Computed values

r2SCAN+rVV10 predicts that Fe2AuAs [P4/mmm] has a maximum magnetic moment on an individual atom of 3.04 μ_B, a magnetic polarization J of 0.00 T, an unsigned degree of spin polarisation at E<sub>F</sub> of 0.00 % and a FM stabilisation energy against the most favourable competing order of -15 meV per magnetic atom.

r²SCAN predicts that Sc4Co7Ge6 [Im-3m] has a maximum magnetic moment on an individual atom of 0.89 μ_B, a magnetic polarization J of 0.00 T and an unsigned degree of spin polarisation at E<sub>F</sub> of 0.00 %.

r2SCAN+rVV10 predicts that orthorhombic As<sub>3</sub>Cr<sub>3</sub>La [Pnma] has a maximum magnetic moment on an individual atom of 3.23 μ_B, a magnetic polarization J of 0.00 T, an unsigned degree of spin polarisation at E<sub>F</sub> of 0.00 % and a FM stabilisation energy against the most favourable competing order of -203 meV per magnetic atom.

r²SCAN predicts that tetragonal Fe<sub>2</sub>Ni<sub>3</sub> [I4/mmm] has a maximum magnetic moment on an individual atom of 2.96 μ_B, a magnetic polarization J of 1.64 T, an unsigned degree of spin polarisation at E<sub>F</sub> of 55 % and a FM stabilisation energy against the most favourable competing order of 31 meV per magnetic atom. Experimentally, Fe0.4Ni0.6 (alloy, Fm-3m) has a saturation moment per atom of 1.45 μB.

r2SCAN+U+rVV10 gives NiFeHfO5 [Pca21] a maximum magnetic moment on an individual atom of 3.85 μ_B, a magnetic polarization J of 0.17 T and a FM stabilisation energy against the most favourable competing order of -96 meV per magnetic atom.

r2SCAN+U predicts that orthorhombic MnO<sub>6</sub>Pt<sub>3</sub> [Cmmm] has a maximum magnetic moment on an individual atom of 4.29 μ_B, a magnetic polarization J of 0.00 T and a FM stabilisation energy against the most favourable competing order of -13 meV per magnetic atom.

r²SCAN predicts that rhombohedral CCrGe<sub>2</sub>Zr<sub>2</sub> [R-3m] has a maximum magnetic moment on an individual atom of 2.88 μ_B, a magnetic polarization J of 0.00 T, an unsigned degree of spin polarisation at E<sub>F</sub> of 0.00 % and a FM stabilisation energy against the most favourable competing order of -117 meV per magnetic atom.

r²SCAN predicts that orthorhombic O<sub>7</sub>Sb<sub>3</sub>Sr [Pnma] has a maximum magnetic moment on an individual atom of 0.10 μ_B, a magnetic polarization J of 0.00 T, an unsigned degree of spin polarisation at E<sub>F</sub> of 0.00 % and a FM stabilisation energy against the most favourable competing order of -6 meV per magnetic atom.

PBEsol gives triclinic Ba<sub>7</sub>O<sub>32</sub>ScW<sub>8</sub> [P1] a maximum magnetic moment on an individual atom of 0.14 μ_B.

r2SCAN+rVV10 predicts that orthorhombic MnN<sub>2</sub>Ta [Cmcm] has a maximum magnetic moment on an individual atom of 3.33 μ_B, a magnetic polarization J of 0.00 T, an unsigned degree of spin polarisation at E<sub>F</sub> of 0.00 % and a FM stabilisation energy against the most favourable competing order of -9 meV per magnetic atom.

r²SCAN gives double perovskite La<sub>2</sub>NiO<sub>6</sub>Ti a maximum magnetic moment on an individual atom of 1.63 μ_B, a magnetic polarization J of 0.00 T and a FM stabilisation energy against the most favourable competing order of -11 meV per magnetic atom. Experimentally, it has an ordered moment of 2.05 μB (for Ni, 1.5 K, neutron powder diffraction).

r²SCAN gives pyrochlore Gd<sub>2</sub>Mn<sub>2</sub>O<sub>7</sub> a maximum magnetic moment on an individual atom of 6.81 μ_B, a magnetic polarization J of 1.87 T and a FM stabilisation energy against the most favourable competing order of 4 meV per magnetic atom.

r²SCAN gives hexagonal GdRuSn [P-62m] a maximum magnetic moment on an individual atom of 7.11 μ_B, a magnetic polarization J of 1.30 T, an unsigned degree of spin polarisation at E<sub>F</sub> of 2 % and a FM stabilisation energy against the most favourable competing order of 5 meV per magnetic atom.

r2SCAN+U predicts that orthorhombic FeO [Ama2] has a maximum magnetic moment on an individual atom of 3.31 μ_B, a magnetic polarization J of 0.00 T and a FM stabilisation energy against the most favourable competing order of -71.1 meV per magnetic atom. In the lab, FeO (Fm-3m) shows an ordered moment of 4.03 μB (for Fe, for the composition Fe₀.₉₉O, at 8 K, by neutron diffraction, on a powder).

r²SCAN gives orthorhombic B<sub>2</sub>Fe [Pmmn] a maximum magnetic moment on an individual atom of 0.46 μ_B, a magnetic polarization J of 0.00 T, an unsigned degree of spin polarisation at E<sub>F</sub> of 0.00 % and a FM stabilisation energy against the most favourable competing order of -14 meV per magnetic atom.

r²SCAN gives monoclinic Ba<sub>3</sub>Gd<sub>2</sub>O<sub>7</sub> [C2/m] a maximum magnetic moment on an individual atom of 6.82 μ_B, a magnetic polarization J of 0.00 T and a FM stabilisation energy against the most favourable competing order of -1 meV per magnetic atom.

r²SCAN gives Cs2NaFeF6 [Fm-3m] a maximum magnetic moment on an individual atom of 4.04 μ_B, a magnetic polarization J of 0.00 T and a FM stabilisation energy against the most favourable competing order of -1 meV per magnetic atom.

HSE06 gives cubic GaO<sub>6</sub>RuSr<sub>2</sub> [Pm-3m] a maximum magnetic moment on an individual atom of 1.53 μ_B, a magnetic polarization J of 0.15 T and a FM stabilisation energy against the most favourable competing order of -81 meV per magnetic atom.

r²SCAN gives tetragonal MnO<sub>4</sub>Sn [I4<sub>1</sub>md] a maximum magnetic moment on an individual atom of 2.49 μ_B, a magnetic polarization J of 0.00 T and a FM stabilisation energy against the most favourable competing order of -16 meV per magnetic atom.

r²SCAN gives Fe8Co2Ga [C2/m] a maximum magnetic moment on an individual atom of 2.87 μ_B, a magnetic polarization J of 2.21 T, an unsigned degree of spin polarisation at E<sub>F</sub> of 37 % and a FM stabilisation energy against the most favourable competing order of 119 meV per magnetic atom.

r2SCAN+U+rVV10 gives tetragonal B<sub>6</sub>Fe<sub>4</sub>O<sub>13</sub> [I-42m] a maximum magnetic moment on an individual atom of 3.32 μ_B, a magnetic polarization J of 0.00 T and a FM stabilisation energy against the most favourable competing order of -32 meV per magnetic atom.

r²SCAN gives Cr2Si [P-3m1] (remark: the magnetic order is undecided) a maximum magnetic moment on an individual atom of 1.83 μ_B, a magnetic polarization J of 0.65 T and an unsigned degree of spin polarisation at E<sub>F</sub> of 100 %.

r2SCAN+U gives TiNb2O5 [P-1] a maximum magnetic moment on an individual atom of 0.58 μ_B, a magnetic polarization J of 0.00 T and a FM stabilisation energy against the most favourable competing order of -2 meV per magnetic atom.

r²SCAN predicts that orthorhombic Cu<sub>4</sub>O [Imma] (remark: the magnetic order is undecided) has a maximum magnetic moment on an individual atom of 0.58 μ_B, a magnetic polarization J of 0.01 T, an unsigned degree of spin polarisation at E<sub>F</sub> of 9 % and a FM stabilisation energy against the most favourable competing order of -39 meV per magnetic atom.

r²SCAN gives triclinic FeMo<sub>3</sub>S<sub>4</sub> [P-1] a maximum magnetic moment on an individual atom of 3.28 μ_B, a magnetic polarization J of 0.00 T and a FM stabilisation energy against the most favourable competing order of -24 meV per magnetic atom.

r2SCAN+rVV10 gives tetragonal Fe<sub>2</sub>Ge<sub>2</sub>Ho [I4/mmm] (remark: 4f moments left out) a maximum magnetic moment on an individual atom of 2.74 μ_B, a magnetic polarization J of 0.75 T, an unsigned degree of spin polarisation at E<sub>F</sub> of 2 % and a FM stabilisation energy against the most favourable competing order of 35 meV per magnetic atom. In experiments on it, the saturation moment per atom is 1.94 μB (along c, 2 K, SQUID magnetisation at 55 kOe).

r²SCAN predicts that monoclinic GaGeSm<sub>2</sub> [P2<sub>1</sub>/m] (remark: 4f moments left out; the magnetic order is undecided) has a maximum magnetic moment on an individual atom of 0.13 μ_B, a magnetic polarization J of 0.09 T and an unsigned degree of spin polarisation at E<sub>F</sub> of 1 %.

r²SCAN predicts that triclinic O<sub>16</sub>Sn<sub>11</sub>Sr<sub>4</sub>W [P1] has a maximum magnetic moment on an individual atom of 0.47 μ_B, a magnetic polarization J of 0.00 T and a FM stabilisation energy against the most favourable competing order of -6 meV per magnetic atom.

r²SCAN predicts that orthorhombic CoFe<sub>2</sub>Ir<sub>3</sub> [Cmmm] has a maximum magnetic moment on an individual atom of 3.22 μ_B, a magnetic polarization J of 0.00 T, an unsigned degree of spin polarisation at E<sub>F</sub> of 0.00 % and a FM stabilisation energy against the most favourable competing order of -175 meV per magnetic atom.

r²SCAN gives HfV2Co [Pmn21] (remark: the magnetic order is undecided) a maximum magnetic moment on an individual atom of 1.29 μ_B, a magnetic polarization J of 0.09 T and an unsigned degree of spin polarisation at E<sub>F</sub> of 15 %.

r²SCAN predicts that Ru2SiO6 [P21] has a maximum magnetic moment on an individual atom of 0.79 μ_B.

r2SCAN+U gives triclinic ordered Cs<sub>4.5</sub>K<sub>1.5</sub>MnW<sub>2</sub>O<sub>12</sub> [P1] (remark: the magnetic order is undecided) a maximum magnetic moment on an individual atom of 0.83 μ_B, a magnetic polarization J of 0.03 T and a FM stabilisation energy against the most favourable competing order of 0.0 meV per magnetic atom.